Simulation summary

tetragonal ordered ZnSe0.5S0.5 (P-4m2) was studied in PET-OMAD-S (machine-learned potential), where its mean linear thermal expansion coefficient at 300 K equals 7.022 10⁻⁶/K, its mean Grüneisen parameter at 300 K equals 0.788, its heat capacity at constant pressure at 300 K equals 46.50 J/(mol K) and its entropy at 298.15 K equals 65.86 J/(mol K).
Mo (Im-3m) was studied in DFT-PBEsol, where its mean linear thermal expansion coefficient at 300 K equals 4.987 10⁻⁶/K, its mean Grüneisen parameter at 300 K equals 1.646, its heat capacity at constant pressure at 300 K equals 23.80 J/(mol K) and its entropy at 298.15 K equals 28.84 J/(mol K). In experiments on Mo (Im-3m), the linear thermal expansion coefficient is 5 10⁻⁶/K (at STP), the Grüneisen parameter is 1.52, the heat capacity is 5.61 cal/(mol K) (298.16 K) and the standard entropy is 6.83 cal/(mol K) (298 K, low-temperature calorimetry).
cubic boron arsenide (BAs) was studied in DFT-PBEsol, where its mean linear thermal expansion coefficient at 300 K equals 3.974 10⁻⁶/K, its mean Grüneisen parameter at 300 K equals 0.805, its heat capacity at constant pressure at 300 K equals 34.38 J/(mol K) and its entropy at 298.15 K equals 31.54 J/(mol K). Measurements on it find a linear thermal expansion coefficient of 4.2 10⁻⁶/K (298 K, X-ray diffraction), a Grüneisen parameter of 0.82 (cubic), a heat capacity of 32.382 J/(mol K) (298.15 K) and a standard entropy of 31.5 J/(mol K) (298 K).
Within PET-OMAD-S (machine-learned potential), cubic copper (Cu) (Fm-3m) (pressurized to 4.5 GPa) is found to have a mean linear thermal expansion coefficient at 300 K of 14.20 10⁻⁶/K, a mean Grüneisen parameter at 300 K of 2.105, a heat capacity at constant pressure at 300 K of 23.95 J/(mol K) and an entropy at 298.15 K of 30.41 J/(mol K). In the lab, Cu (fcc, Fm-3m) at ambient pressure shows a linear thermal expansion coefficient of 16.5 10⁻⁶/K (298 K), a Grüneisen parameter of 1.96 and a heat capacity of 24.1 J/(mol K) (273 K). In the lab, Cu (native copper, Fm-3m) at ambient pressure shows a standard entropy of 33.15 J/(mol K) (298 K).
CsCl-type rhodium aluminide (RhAl) was studied in DFT-PBEsol, where its mean linear thermal expansion coefficient at 300 K equals 8.591 10⁻⁶/K, its mean Grüneisen parameter at 300 K equals 1.943, its heat capacity at constant pressure at 300 K equals 45.42 J/(mol K) and its entropy at 298.15 K equals 50.10 J/(mol K).
Within PET-OMAD-S (machine-learned potential), cubic ordered CdTe0.75Se0.25 (P-43m) is found to have a mean linear thermal expansion coefficient at 300 K of 3.524 10⁻⁶/K, a mean Grüneisen parameter at 300 K of 0.366, a heat capacity at constant pressure at 300 K of 48.64 J/(mol K) and an entropy at 298.15 K of 93.52 J/(mol K).
rhombohedral B6 Nb2 Ta1 (R-3m) was studied in DFT-PBEsol, where its mean linear thermal expansion coefficient at 300 K equals 5.733 10⁻⁶/K, its mean Grüneisen parameter at 300 K equals 1.762, its heat capacity at constant pressure at 300 K equals 149.13 J/(mol K) and its entropy at 298.15 K equals 125.55 J/(mol K).
Within DFT-PBEsol, In4Sb3P (P-43m) is found to have a mean linear thermal expansion coefficient at 300 K of 5.270 10⁻⁶/K, a mean Grüneisen parameter at 300 K of 0.605, a heat capacity at constant pressure at 300 K of 191.52 J/(mol K) and an entropy at 298.15 K of 332.80 J/(mol K).
Within DFT (LDA), rock-salt scandium arsenide (ScAs) is found to have a mean linear thermal expansion coefficient at 300 K of 10.21 10⁻⁶/K, a mean Grüneisen parameter at 300 K of 1.527, a heat capacity at constant pressure at 300 K of 47.00 J/(mol K) and an entropy at 298.15 K of 57.04 J/(mol K).
rock-salt CaTe (Fm-3m) was studied in PET-OMAD-S (machine-learned potential), where its mean linear thermal expansion coefficient at 300 K equals 13.86 10⁻⁶/K, its mean Grüneisen parameter at 300 K equals 1.321, its heat capacity at constant pressure at 300 K equals 49.02 J/(mol K) and its entropy at 298.15 K equals 80.82 J/(mol K). When CaTe (Fm-3m) is measured, the standard entropy is 80.8 J/(mol K) (B1, 298.15 K).
tetragonal ordered Hf0.25Ti0.75H2 (I4/mmm) was studied in DFT-PBEsol, where its mean linear thermal expansion coefficient at 300 K equals 5.655 10⁻⁶/K, its mean Grüneisen parameter at 300 K equals 1.192, its heat capacity at constant pressure at 300 K equals 28.395 J/(mol K) and its entropy at 298.15 K equals 30.42 J/(mol K).
B1 strontium sulfide (SrS) was studied in DFT-PBEsol, where its mean linear thermal expansion coefficient at 300 K equals 13.35 10⁻⁶/K, its mean Grüneisen parameter at 300 K equals 1.452, its heat capacity at constant pressure at 300 K equals 48.08 J/(mol K) and its entropy at 298.15 K equals 67.74 J/(mol K). Measurements on it find a linear thermal expansion coefficient of 14 10⁻⁶/K (rock salt, 298 K), a heat capacity of 49 J/(mol K) and a standard entropy of 16.3 cal/(mol K) (298.15 K, low-temperature calorimetry).
Within DFT-PBEsol, cubic ordered Mo0.75W0.25 (Fm-3m) is found to have a mean linear thermal expansion coefficient at 300 K of 4.823 10⁻⁶/K, a mean Grüneisen parameter at 300 K of 1.663, a heat capacity at constant pressure at 300 K of 23.82 J/(mol K) and an entropy at 298.15 K of 29.64 J/(mol K).
rock-salt zinc oxide (ZnO) was studied in PET-OMAD-S (machine-learned potential), where its mean linear thermal expansion coefficient at 300 K equals 18.03 10⁻⁶/K, its mean Grüneisen parameter at 300 K equals 2.594, its heat capacity at constant pressure at 300 K equals 45.06 J/(mol K) and its entropy at 298.15 K equals 48.40 J/(mol K). Experiment gives ZnO (Fm-3m) a linear thermal expansion coefficient of 15.9 10⁻⁶/K (nanostructure, 298 K, X-ray powder diffraction). Experiment gives ZnO (P63mc) a standard entropy of 10.4 cal/(mol K) (298 K, heat capacity integration). Experiment gives ZnO (zincite, P63mc) a Grüneisen parameter of 0.814 (298 K) and a heat capacity of 40.25 J/(mol K) (298 K).
Within PET-OMAD-S (machine-learned potential), hexagonal B2 Co3 Y1 (P6/mmm) is found to have a mean linear thermal expansion coefficient at 300 K of 8.587 10⁻⁶/K, a mean Grüneisen parameter at 300 K of 1.643, a heat capacity at constant pressure at 300 K of 125.10 J/(mol K) and an entropy at 298.15 K of 131.82 J/(mol K).
Within DFT-PBEsol, ZnCd3Te4 (P-43m) is found to have a mean linear thermal expansion coefficient at 300 K of 5.853 10⁻⁶/K, a mean Grüneisen parameter at 300 K of 0.626, a heat capacity at constant pressure at 300 K of 194.80 J/(mol K) and an entropy at 298.15 K of 366.24 J/(mol K).
Within DFT-PBEsol, alpha-cesium chloride (CsCl) is found to have a mean linear thermal expansion coefficient at 300 K of 49.46 10⁻⁶/K, a mean Grüneisen parameter at 300 K of 2.263, a heat capacity at constant pressure at 300 K of 54.12 J/(mol K) and an entropy at 298.15 K of 102.10 J/(mol K). Experiment gives CsCl (Pm-3m) a linear thermal expansion coefficient of 46 10⁻⁶/K, a Grüneisen parameter of 1.99 (298 K, thermodynamic Grüneisen parameter), a heat capacity of 52.5 J/(mol K) (298.15 K) and a standard entropy of 101 J/(mol K) (298.15 K, evaluated compilation).
D022 titanium trialuminide (TiAl3) (I4/mmm) was studied in DFT-PBEsol, where its mean linear thermal expansion coefficient at 300 K equals 10.55 10⁻⁶/K, its mean Grüneisen parameter at 300 K equals 1.494, its heat capacity at constant pressure at 300 K equals 89.88 J/(mol K) and its entropy at 298.15 K equals 89.52 J/(mol K). Experimentally, TiAl3 (I4/mmm) has a linear thermal expansion coefficient of 13.5 10⁻⁶/K, a heat capacity of 98.38 J/(mol K) (298 K) and a standard entropy of 94.6 J/(mol K) (γ, 298 K).
Within PET-OMAD-S (machine-learned potential), CsCl-type TiRu is found to have a mean linear thermal expansion coefficient at 300 K of 7.760 10⁻⁶/K, a mean Grüneisen parameter at 300 K of 1.787, a heat capacity at constant pressure at 300 K of 46.16 J/(mol K) and an entropy at 298.15 K of 53.68 J/(mol K).
fcc iridium (Ir) (pressurized to 12 GPa) was studied in DFT-PBEsol, where its mean linear thermal expansion coefficient at 300 K equals 5.117 10⁻⁶/K, its mean Grüneisen parameter at 300 K equals 2.339, its heat capacity at constant pressure at 300 K equals 24.59 J/(mol K) and its entropy at 298.15 K equals 33.52 J/(mol K). In experiments on Ir (Fm-3m) at ambient pressure, the Grüneisen parameter is 1.97. In experiments on Ir (fcc, Fm-3m) at ambient pressure, the linear thermal expansion coefficient is 6.5 10⁻⁶/K (293 to 373 K), the heat capacity is 24.9 J/(mol K) (273 K) and the standard entropy is 8.48 cal/(mol K) (298 K).
cubic tungsten (W) (Im-3m) was studied in PET-OMAD-S (machine-learned potential), where its mean linear thermal expansion coefficient at 300 K equals 5.205 10⁻⁶/K, its mean Grüneisen parameter at 300 K equals 1.829, its heat capacity at constant pressure at 300 K equals 24.00 J/(mol K) and its entropy at 298.15 K equals 33.83 J/(mol K). Experiment gives it a linear thermal expansion coefficient of 4.5 10⁻⁶/K (fiber), a Grüneisen parameter of 1.55, a heat capacity of 24.8 J/(mol K) (293 to 373 K) and a standard entropy of 32.6 J/(mol K) (298.15 K, evaluated compilation).
Within PET-OMAD-S (machine-learned potential), fergusonite yttrium niobate (YNbO4) (C2/c) is found to have a mean linear thermal expansion coefficient at 300 K of 8.940 10⁻⁶/K, a mean Grüneisen parameter at 300 K of 1.508, a heat capacity at constant pressure at 300 K of 116.40 J/(mol K) and an entropy at 298.15 K of 113.88 J/(mol K).
B2 ruthenium monosilicide (RuSi) was studied in PET-OMAD-S (machine-learned potential), where its mean linear thermal expansion coefficient at 300 K equals 9.692 10⁻⁶/K, its mean Grüneisen parameter at 300 K equals 2.422, its heat capacity at constant pressure at 300 K equals 45.36 J/(mol K) and its entropy at 298.15 K equals 50.34 J/(mol K).
bcc rubidium (Rb) was studied in DFT-PBEsol (remark: doubtful), where its mean linear thermal expansion coefficient at 300 K equals 68.97 10⁻⁶/K, its mean Grüneisen parameter at 300 K equals 1.254, its heat capacity at constant pressure at 300 K equals 27.51 J/(mol K) and its entropy at 298.15 K equals 74.51 J/(mol K). Experimentally, it has a linear thermal expansion coefficient of 90 10⁻⁶/K (293 K), a Grüneisen parameter of 1.48 (bcc), a heat capacity of 31.1 J/(mol K) (298 K) and a standard entropy of 76.8 J/(mol K) (bcc, 298 K).